formula & space group & functional & remark & highest zone-center phonon [cm-1] & observed \\
\hline
CsAuF$_{6}$ & R$\bar{3}$, No. 148 & r2SCAN meta-GGA & without LO-TO splitting & 623 & highest zone-centre phonon = 640 cm⁻¹ (powder, infrared absorption) \\